First-principles data

According to r2SCAN+rVV10, monoclinic TaZrSe4 (#12) has a ΔEf of -1.21 eV per atom. According to r2SCAN, ScZr5In3 (P63/mcm) has a ΔEf of -0.35 eV per atom. At the r2SCAN level, LiHfPdIn (F-43m) shows a ΔEf of -0.58 eV per atom. At the r2SCAN+U level, monoclinic MnMgY2O6 (#12) shows a ΔEf of -3.18 eV per atom. According to r2SCAN, monoclinic Pd2Ni2Ti2HfAs4 (#6) has a ΔEf of -0.78 eV per atom. At the r2SCAN level, orthorhombic Zr24Y2O51 (#25) shows a ΔEf of -3.70 eV per atom. Measurements on Pt3Pu (Pm-3m) find a formation enthalpy of -219 kJ/mol (298 K, Knudsen effusion mass spectrometry). According to LDA, tetragonal Pt3Pu (#123) (remark: not the ground state; doubtful: it includes the strain energy of another functional's geometry) has a ΔEf of -0.69 eV per atom. According to r2SCAN+rVV10, tetragonal Cd2HgMgS4 (#121) has a ΔEf of -0.85 eV per atom. At the HSE06 level, rhombohedral Al3In2P4Sb (#160) shows a ΔEf of -0.43 eV per atom. Experiment gives Mo2Hf (Fd-3m) a formation enthalpy of -19.2 kJ/mol (powder, high-temperature direct synthesis calorimetry). At the PET-OMat (a learned potential that was trained on PBE), at its own relaxed structure and not DFT's level, MgCu2-type Mo2Hf shows a ΔEf of -0.16 eV per atom. According to r2SCAN, cubic PbRhTiLi (#216) has a ΔEf of -0.49 eV per atom. According to HSE06, monoclinic Pb4GeSn3 (#3) has a ΔEf of 0.18 eV per atom.